With r2SCAN meta-GGA, we obtain for Li2PdP2O7 (Imma) (at 600 K) a lattice thermal conductivity κL in the a direction of 2.1 W/m·K, a b-axis lattice thermal conductivity of 3.3 W/m·K and a lattice thermal conductivity κl in the c direction of 1.7 W/m·K.

With r²SCAN+rVV10, we obtain for Ba3SiF (C2/m) an elastic tensor component C11 of 21.9 GPa, an elastic tensor component C12 of 11.5 GPa, an elastic tensor component C13 of 9.2 GPa, an elastic tensor component C22 of 47.7 GPa, an elastic tensor component C23 of 12.4 GPa and an elastic tensor component C33 of 32.6 GPa.

Calculations on Pnma CaZrO3(100) on R3c BiFeO3(11-20) with r²SCAN+rVV10 yield a closest atomic contact across the interface of 2.00 Å.

With r2SCAN meta-GGA, we obtain for a neutral Np vacancy in AcNpN3 (R-3c) (Np-rich) a ΔEf without atomic relaxation of 14.85 eV and a ΔM_tot of 1 μB.

Calculations on CuRu5 (P-62m, #189) (at the lattice parameters of Ru5Pt) with r2SCAN meta-GGA yield a room-temperature resistivity of 34.3 uOhm cm.

Calculations on Y3AgIn3Ge2 (P-62m) with r2SCAN meta-GGA yield an electronic DOS at the Fermi energy of 0.43 per eV per atom.

Calculations on rhombohedral Ni3Se2 (R32) with r2SCAN meta-GGA yield a ħω_p of 3.3 eV, a root-mean-square Fermi velocity of 0.37 ×10⁶ m/s, a logarithmic average phonon frequency ω_log of 20 meV, an α²F(ω)/ω-weighted RMS phonon energy of 23 meV, an EPC constant λ × second moment of the phonon energy ⟨ω²⟩ of 79 meV² and a phonon energy ħω where cumulative λ(ω) reaches λ/2 of 21 meV.

With DFT-LDA, we obtain for MgCd3SeTe3 (P3m1) (-3.6% biaxial strain in the (0001) plane, other dimensions held) a theoretical smallest direct gap of 0.437 eV.

Calculations on Fe2Sb3 (R-3c, #167) with r2SCAN meta-GGA (remark: metallic, and in good metals electrons carry most of the heat) yield a ratio of bulk to shear moduli (K/G) of 1.54, a longitudinal sound velocity vL of 4.12 km/s, a transverse elastic wave velocity vt of 2.43 km/s, an average sound velocity of 2.70 km/s, a Debye temperature of 291 K and a minimum phonon thermal conductivity of 0.66 W/m·K.

Calculations on RhWTaTi (P4mm, #99) with r2SCAN meta-GGA yield a formation energy of -0.41 eV per atom.

Calculations on ML GaTe on a 1T-TaSe2 electrode with r²SCAN+rVV10 yield a Wad (unrelaxed) of 0.248 J m-2, an equilibrium interlayer distance deq of 3.581 Å, a work function Φ of the contact of 4.834 eV and a vacuum-level shift ΔE_vac upon sheet adsorption of -0.138 eV.

Calculations on a random alloy of Ge0.929Si0.071O2 (P42/mnm) with r2SCAN meta-GGA yield a mean separation between nearest-neighbor germanium and oxygen atoms of 1.89 Å and a mean separation between nearest-neighbor silicon and oxygen atoms of 1.81 Å.

With BEEF-vdW, we obtain for CdYCsSe3 (Cmcm, #63) an atomic volume of 33.4 Å³ per atom. When it is measured, the volume is 30.91 Å³/atom (153 K, diffraction).

Calculations on hole carriers in MgCaTe2 (R-3m, #166) with r²SCAN + SOC yield a S (300 K, doping 1e+18 cm⁻³) of 446 μV/K, a S (300 K, doping 1e+19 cm⁻³) of 260 μV/K, a S (300 K, doping 1e+20 cm⁻³) of 117 μV/K and a S (300 K, doping 1e+21 cm⁻³) of 31 μV/K.

Calculations on ordered Rb0.5K0.5CaP (P4mm, #99) (at the lattice parameters of RbKCa2As2) with DFT-LDA yield a theoretical electronic band gap of 1.18 eV.

Calculations on WNaN2 (P63/mmc, #194) with rev-vdW-DF2 yield a crystal density of 8.83 g/cm^3, an energy relative to competing phases of 29 meV atom⁻¹ and a Fermi-level density of states of 0.70 per eV per atom.

Calculations on Li on Zn's site in MgZn7O8 (Cm) (site 2a at 0.58 0 0.67) with r²SCAN with HSE06 band edges (remark: further charges may be stable) yield a (0/−) CTL above the VBM of 0.57 eV and a (0/−) CTL below the CBM of 2.25 eV.

With LC-ωPBE, we obtain for BaSrCa4SeTe5 (Cm) (1 + 1 superlattice) a theoretical electronic band gap of 6.66 eV.

With r²SCAN with HSE06 band edges, we obtain for a Mg-on-Ba antisite defect (Mg_Ba) in MgBa2C6O6N6 (R-3, #148) a (+/0) CTL above the VBM of 1.12 eV and a (+/0) CTL below the CBM of 4.57 eV.

With r²SCAN+rVV10, we obtain for C20H24N6NiO4 (P-1, #2) a conduction-band density-of-states effective mass of 11 m₀, a CB effective density of states at 300 K of 8.9e+20 cm⁻³, an energy separation to the next conduction band of 0.41 eV, a hole eff. mass of 39 m₀, a hole density-of-states effective mass of 18 m₀ and a Nv at 300 K of 1.9e+21 cm⁻³.

Calculations on AgCuSr3 (C2/m, #12) with r2SCAN meta-GGA yield a G-modulus of 10.2 GPa, a modulus of elasticity in tension of 25.9 GPa, a Poisson coefficient of 0.27, a crystal density of 3.98 g/cm^3, a bulk modulus (K) of 17.4 GPa and a universal elastic anisotropy (AU) of 0.70.

Calculations on NbMg2N3 (Cmc21, #36) with r2SCAN meta-GGA yield a bulk modulus B0 of 125 GPa.

With r2SCAN meta-GGA, we obtain for AuPd5Fe6 (Immm, #71) an average net Bader charge per Fe atom of 0.59 e, an average net Bader charge per Pd atom of -0.55 e and an average net Bader charge per Au atom of -0.78 e.

Calculations on a N-on-Ga antisite defect (N_Ga) in Al2GaN3 (Cc, #9) with r²SCAN with HSE06 band edges yield a FWHM at 300 K of the luminescence from electron capture by a centre of charge +1 of 0.63 eV.